| Crystal | Symmetry | System | Theory | Mean atomic volume [Å³ per atom] | expt. |
|---|---|---|---|---|---|
| Mn2Fe3Ge | I4_1/amd | - | r2SCAN | 12 | - |
| C10H10ClN3O2S | Cc | - | r2SCAN+rVV10 | 10 | - |
| Ca2GdBiO6 | R3 | - | r2SCAN | 15 | - |
| CsLi3Cl4 | Cmmm | - | MACE-MPA-0 (machine-learned potential) | 24 | - |
| MoRe2N | P-6m2 | - | r2SCAN | 12 | - |
| KCoRuP2 | I-4m2 | - | r2SCAN | 19 | - |
| RuPt4 | I4/m | - | SevenNet-l3i5 (machine-learned potential) | 15 | - |
| KGdThTe6 | Amm2 | - | r2SCAN | 37 | - |
| B2Al2N3As | Cmm2 | - | HSE06 | 10 | - |
| Hf3Ta3Sn5 | P6_3/mmc | spin polarisation off | r2SCAN | 21 | - |
| BaAu2Bi4 | Cmmm | - | r2SCAN+D3(BJ) | 30 | - |
| LaFeGe3 | I4mm | biaxially strained by -2.25% in the (001) plane | HSE06 | 18 | unstrained LaFeGe3 (I4mm): volume = 19.01 Å³/atom (295 K, diffraction) |
| Zr3RuGa3Ge2 | P-62m | - | r2SCAN | 17 | - |
| CsCl-type PdIn | - | -1.6% strain applied along the [110] axis | mBEEF | 17 | - |
| CaY2Ga6 | P6/mmm | - | r2SCAN | 21 | - |
| Ni6Al5Pb | Cmmm | - | r2SCAN+rVV10 | 13 | - |